LiMg6ScO8 (P4/mmm) | a hybrid's calculation of manganese's light (HSE06 ΔSCF on r²SCAN+U's structure, scaled to measurement) | energy of Mn²⁺'s emission 1.629 eV
Ga2AlNSb2 (I-4m2) | LDA (remark: without LO-TO splitting) | top optical phonon 528 cm-1
Sr3NiAg (C2/m) | r²SCAN | field gradient Vzz (Ag) -3.86 ×10²¹ V/m² | field gradient's asymmetry (Ag) 0.01
ZrAgZn17 (R3m) | r²SCAN | resistivity times mean free path along worst axis 28.9 ×10⁻¹⁶ Ω m²
Rb2NaIrBr6 (P-3m1) | r²SCAN+rVV10 | volume 31.4 Å³/atom
TiPd5Sb (P4/mmm), Pb-for-Sb substitution (Pb_Sb), substitution level 1/4 | GGA-PBEsol | substitution energy 0.53 eV
ZrS2/WSSe heterobilayer | r²SCAN+rVV10 | binding energy 15.8 meV/Å² | spacing 3.42 Å
Y2ZnGa9 (P4/mmm) | r²SCAN | nearest neighbours (Ga–Ga) 2.77 Å | nearest neighbours (Zn–Ga) 2.77 Å | nearest neighbours (Y–Ga) 3.02 Å
Tl2SiTe2Se (P2_1/c) | HSE | calculated least direct gap 1.04 eV
CaCo3As2 (C2/m) | r²SCAN | resistivity times mean free path along worst axis 43.9 ×10⁻¹⁶ Ω m² | spin polarisation of current 83 %
Ba2HfMoO6 (I4/mmm) | r²SCAN+U | mean on site force constant (Ba) 103 N/m | mean on site force constant (Hf) 361 N/m | mean on site force constant (Mo) 422 N/m | mean on site force constant (O) 171 N/m
Ag3HgPO4 (P1) | HSEsol | calculated band gap 2.38 eV
KBe4SbO7 (P6_3mc) | r²SCAN | electron mass (in the ab plane) 0.49 m_e | electron mass (along c) 1.4 m_e
ZrNbAlC (P-6m2) | r²SCAN | bulk modulus 159 GPa
Ba4Bi2Te(001) surface (I-42d) | r²SCAN+rVV10 (remark: may be polar) | surface energy 0.64 J/m2
Cu2CdSnSe2S2 (Fmm2) | r²SCAN | shear modulus 23.5 GPa | Young's modulus 63.1 GPa | Poisson ratio 0.34 | density 5.28 g/cm³ | hydrostatic bulk modulus 65.6 GPa | universal anisotropy index 0.96
Ge8As28Se59S5 glass | r²SCAN+rVV10 (remark: a learned potential made the glass) | mean Born charge (As) 1.72 e | mean Born charge (Ge) 2.51 e | mean Born charge (S) -1.35 e | mean Born charge (Se) -1.04 e
CrMoC2 (P-6m2) | r²SCAN | calculated band gap 0.00 eV
VAu5 (Cmmm), (110) surface, ending in half a plane of Au over Au and Au and, on the other side, ending in half a plane of Au over Au and V | r²SCAN | mean surface energy 1.16 J/m² | mean tensile surface stress averaged over directions 1.5 N/m
C12H20N12Na2NiO18 (P-1) | HSE | calculated band gap 4.82 eV
CaScP (I4/mmm) | r²SCAN | energy of formation -1.11 eV/atom
AgRh2Ir3Sb4Te2Se6 (P3) | r²SCAN+rVV10 | energy of formation -0.44 eV/atom
KCe2N3 (P6_3/mmc) | r²SCAN | electrons per atom (filled shells, K 3p) 6.0 | band centre from the valence band top (filled shells, K 3p) -13.97 eV | electrons per atom (filled shells, Ce 5d) 1.8 | band centre from the valence band top (filled shells, Ce 5d) -1.95 eV | electrons per atom (filled shells, Ce 4f) 0.9 | band centre from the valence band top (filled shells, Ce 4f) -0.79 eV
Sc6Ag5 (Immm) | r²SCAN | bulk modulus 76 GPa
Si(110)/NiSi2(110) heterointerface with Bi atoms occupying Si sites, 1.59·10¹⁴ at./cm² | r²SCAN (remark: an idealized interface; this method failed its lab check) | energy relative to the main interface site (in place of Si, in the interior of Si) 0.55 eV | energy relative to the main interface site (in place of Si, in the fifth atomic layer of Si) 0.47 eV | energy relative to the main interface site (in place of Si, in the third atomic layer of Si) 0.33 eV | energy relative to the main interface site (in place of Si, in the second atomic layer of Si) 0.04 eV | energy relative to the main interface site (in place of Si, in the first atomic layer of Si) 0.00 eV | energy relative to the main interface site (in place of Si, in the first atomic layer of NiSi2) 0.12 eV
AgPd2(PO4)2 (Fddd), 300 K | r²SCAN | cubic forces at classical thermal displacements percent of harmonic 14 | four phonon percent of heat carrying phonons scattering 12 | tunnelling percent of conductivity 8
Na3La2US6 (C2/m) | r²SCAN | energy above hull 5 meV/atom | cohesive energy 4.86 eV/atom | density 4.28 g/cm³ | formation energy with spin-orbit coupling -1.994 eV/atom
Rh3In4(10-11) surface (R-3m), 11.5 Å thick film | r²SCAN | work function 4.18 eV
strontium lanthanum aluminate (I4mm) | r²SCAN | bulk modulus 161 GPa
ScMoB4 (P6/mmm) | r²SCAN | resistivity times mean free path along worst axis 12.5 ×10⁻¹⁶ Ω m²
Sc2CBr2 (R-3m) | r²SCAN+rVV10 | mean Bader basin volume (Sc) 9.9 Å³ | mean Bader basin volume (C) 18.9 Å³ | mean Bader basin volume (Br) 30.3 Å³
AgCuAsO4 (I-4) | r²SCAN | lowest optical phonon at the zone centre (negative if imaginary) 77.78 cm⁻¹